Within r2SCAN+rVV10, orthorhombic TbGeBi (Cmcm) is found to have a G of 41 GPa and an elastic modulus of 104 GPa.
Y4GeTe3 (Cmmm) was studied in DFT (r2SCAN), where its G equals 39 GPa and its elastic modulus equals 96 GPa.
Hg2GeSiP4 (I-4) was studied in DFT (r2SCAN), where its G equals 42.9 GPa, its elastic modulus equals 109 GPa, its Poisson's ratio (μ) equals 0.27, its D_calc equals 5.97 g/cm³, its inverse volume compressibility equals 79.7 GPa and its universal anisotropy index (5G_V/G_R + K_V/K_R − 6) equals 0.65.
Within DFT (r2SCAN), tetragonal HfPtAg (P4/nmm) is found to have a G of 64.0 GPa, an elastic modulus of 169 GPa, a Poisson's ratio (μ) of 0.32, a D_calc of 14.9 g/cm³, an inverse volume compressibility of 153 GPa and a universal anisotropy index (5G_V/G_R + K_V/K_R − 6) of 1.2.
orthorhombic Cr2FeC (Pnma) was studied in DFT (r2SCAN), where its G equals 106 GPa, its elastic modulus equals 257 GPa, its Poisson's ratio (μ) equals 0.22, its D_calc equals 7.07 g/cm³, its inverse volume compressibility equals 151 GPa and its universal anisotropy index (5G_V/G_R + K_V/K_R − 6) equals 0.70.
orthorhombic Rb2Cr3As3 (Amm2) was studied in DFT (r2SCAN), where its G equals 20.0 GPa, its elastic modulus equals 49.3 GPa, its Poisson's ratio (μ) equals 0.23, its D_calc equals 4.47 g/cm³, its inverse volume compressibility equals 29.9 GPa and its universal anisotropy index (5G_V/G_R + K_V/K_R − 6) equals 0.91.
tetragonal BaCu4Al8 (I4/mmm) was studied in DFT (r2SCAN), where its G equals 64.9 GPa, its elastic modulus equals 158 GPa, its Poisson's ratio (μ) equals 0.22, its D_calc equals 4.84 g/cm³, its inverse volume compressibility equals 93.8 GPa and its universal anisotropy index (5G_V/G_R + K_V/K_R − 6) equals 0.02.
monoclinic C8H12CdN8O4 (P21/c) was studied in r2SCAN+rVV10, where its G equals 10.2 GPa, its elastic modulus equals 26.9 GPa, its Poisson's ratio (μ) equals 0.32, its D_calc equals 2.10 g/cm³, its inverse volume compressibility equals 15.1 GPa and its universal anisotropy index (5G_V/G_R + K_V/K_R − 6) equals 9.9.
Within r2SCAN+rVV10, BaZrAs2 (R-3m) is found to have a G of 42.5 GPa, an elastic modulus of 106 GPa, a Poisson's ratio (μ) of 0.25, a D_calc of 5.89 g/cm³, an inverse volume compressibility of 69.5 GPa and a universal anisotropy index (5G_V/G_R + K_V/K_R − 6) of 1.3.
Within DFT (r2SCAN), Y2AlSi2 (Immm) is found to have a G of 63.4 GPa, an elastic modulus of 155 GPa, a Poisson's ratio (μ) of 0.22, a D_calc of 4.26 g/cm³, an inverse volume compressibility of 91.3 GPa and a universal anisotropy index (5G_V/G_R + K_V/K_R − 6) of 0.27.
orthorhombic La4O4Se3 (Amm2) was studied in r2SCAN+rVV10, where its G equals 30 GPa and its elastic modulus equals 81 GPa.
Ga4Al5Sb9 (I-4m2) was studied in r2SCAN+rVV10, where its G equals 33 GPa and its elastic modulus equals 83 GPa.
tetragonal ThPaN2 (P4/mmm) was studied in DFT (r2SCAN), where its G equals 100 GPa and its elastic modulus equals 258 GPa.
monoclinic Hf4InN (P2/m) was studied in DFT (r2SCAN), where its G equals 64.5 GPa, its elastic modulus equals 167 GPa, its Poisson's ratio (μ) equals 0.30, its D_calc equals 12.4 g/cm³, its inverse volume compressibility equals 137 GPa and its universal anisotropy index (5G_V/G_R + K_V/K_R − 6) equals 0.83.
orthorhombic LaYNi2 (Amm2) was studied in DFT (r2SCAN), where its G equals 19.3 GPa, its elastic modulus equals 52.8 GPa, its Poisson's ratio (μ) equals 0.37, its D_calc equals 6.74 g/cm³, its inverse volume compressibility equals 66.4 GPa and its universal anisotropy index (5G_V/G_R + K_V/K_R − 6) equals 0.94.
tetragonal ScTaFeCo (P4mm) was studied in DFT (r2SCAN), where its G equals 74.1 GPa, its elastic modulus equals 189 GPa, its Poisson's ratio (μ) equals 0.28, its D_calc equals 9.38 g/cm³, its inverse volume compressibility equals 141 GPa and its universal anisotropy index (5G_V/G_R + K_V/K_R − 6) equals 0.06.
monoclinic VO2 (C2/c) was studied in r2SCAN+U, where its G equals 69.1 GPa, its elastic modulus equals 175 GPa, its Poisson's ratio (μ) equals 0.27, its D_calc equals 4.06 g/cm³, its inverse volume compressibility equals 118 GPa and its universal anisotropy index (5G_V/G_R + K_V/K_R − 6) equals 0.55. In experiments on VO2 (P21/c), the density is 4.65 g/cm³ (specific gravity). In experiments on VO2 (monoclinic M1, P21/c), the bulk modulus is 194 GPa (single crystal, 300 K, single-crystal XRD equation of state).
Within r2SCAN+rVV10, C14H42CdN4O16 (C2) is found to have a G of 8.8 GPa, an elastic modulus of 23.1 GPa, a Poisson's ratio (μ) of 0.30, a D_calc of 1.73 g/cm³, an inverse volume compressibility of 18.3 GPa and a universal anisotropy index (5G_V/G_R + K_V/K_R − 6) of 1.3.
Within DFT (r2SCAN), La2RhAu2 (C2/m) is found to have a G of 16.6 GPa, an elastic modulus of 46.4 GPa, a Poisson's ratio (μ) of 0.39, a D_calc of 10.3 g/cm³, an inverse volume compressibility of 70.8 GPa and a universal anisotropy index (5G_V/G_R + K_V/K_R − 6) of 1.7.
Within DFT (r2SCAN), benitoite-type BaSnSi3O9 is found to have a G of 55.0 GPa, an elastic modulus of 143 GPa, a Poisson's ratio (μ) of 0.30, a D_calc of 4.12 g/cm³, an inverse volume compressibility of 119 GPa and a universal anisotropy index (5G_V/G_R + K_V/K_R − 6) of 0.01.
cubic La7In (Fm-3m) was studied in DFT (r2SCAN), where its G equals 14.5 GPa, its elastic modulus equals 37.4 GPa, its Poisson's ratio (μ) equals 0.29, its D_calc equals 6.61 g/cm³, its inverse volume compressibility equals 29.0 GPa and its universal anisotropy index (5G_V/G_R + K_V/K_R − 6) equals 2.3.
Zr5Sn3C (P63/mcm) was studied in DFT (r2SCAN), where its G equals 76.3 GPa, its elastic modulus equals 189 GPa, its Poisson's ratio (μ) equals 0.24, its D_calc equals 7.51 g/cm³, its inverse volume compressibility equals 120 GPa and its universal anisotropy index (5G_V/G_R + K_V/K_R − 6) equals 0.02.
Within DFT (r2SCAN), orthorhombic Pb2(CO3)F2 (Pbcn) is found to have a G of 21.1 GPa, an elastic modulus of 56.3 GPa, a Poisson's ratio (μ) of 0.33, a D_calc of 7.40 g/cm³, an inverse volume compressibility of 53.4 GPa and a universal anisotropy index (5G_V/G_R + K_V/K_R − 6) of 0.34.
rhombohedral Ca2PdPt3 (R-3m) was studied in DFT (r2SCAN), where its G equals 58.7 GPa, its elastic modulus equals 154 GPa, its Poisson's ratio (μ) equals 0.31, its D_calc equals 11.4 g/cm³, its inverse volume compressibility equals 137 GPa and its universal anisotropy index (5G_V/G_R + K_V/K_R − 6) equals 0.29.
cubic Ba6Mg23 (Fm-3m) was studied in DFT (r2SCAN), where its G equals 17.6 GPa, its elastic modulus equals 43.1 GPa, its Poisson's ratio (μ) equals 0.22, its D_calc equals 2.61 g/cm³, its inverse volume compressibility equals 26.0 GPa and its universal anisotropy index (5G_V/G_R + K_V/K_R − 6) equals 0.10.
Within r2SCAN+U, monoclinic Co3O2F4 (P21/c) is found to have a G of 53.4 GPa, an elastic modulus of 142 GPa, a Poisson's ratio (μ) of 0.33, a D_calc of 4.86 g/cm³, an inverse volume compressibility of 139 GPa and a universal anisotropy index (5G_V/G_R + K_V/K_R − 6) of 1.2.
Within DFT (r2SCAN), monoclinic Ca2Ir2ZnGa3 (Cm) is found to have a G of 27.2 GPa, an elastic modulus of 70.7 GPa, a Poisson's ratio (μ) of 0.30, a D_calc of 7.96 g/cm³, an inverse volume compressibility of 56.1 GPa and a universal anisotropy index (5G_V/G_R + K_V/K_R − 6) of 2.0.
TlLaTeSe (F-43m) was studied in DFT (r2SCAN), where its G equals 18 GPa and its elastic modulus equals 47 GPa.
Within DFT (r2SCAN), LaMg2Zn2Ga2 (R-3m) is found to have a G of 50.0 GPa, an elastic modulus of 118 GPa, a Poisson's ratio (μ) of 0.18, a D_calc of 5.30 g/cm³, an inverse volume compressibility of 61.4 GPa and a universal anisotropy index (5G_V/G_R + K_V/K_R − 6) of 0.27.
tetragonal Pt5InSb (P4/mmm) was studied in DFT (r2SCAN), where its G equals 63.5 GPa, its elastic modulus equals 172 GPa, its Poisson's ratio (μ) equals 0.35, its D_calc equals 16.4 g/cm³, its inverse volume compressibility equals 195 GPa and its universal anisotropy index (5G_V/G_R + K_V/K_R − 6) equals 0.45.
half-Heusler YPdBi was studied in DFT (r2SCAN), where its G equals 42 GPa and its elastic modulus equals 108 GPa.
Within DFT (r2SCAN), PdPt5 (P4/mmm) is found to have a G of 58.9 GPa, an elastic modulus of 164 GPa, a Poisson's ratio (μ) of 0.39, a D_calc of 19.7 g/cm³ and an inverse volume compressibility of 247 GPa.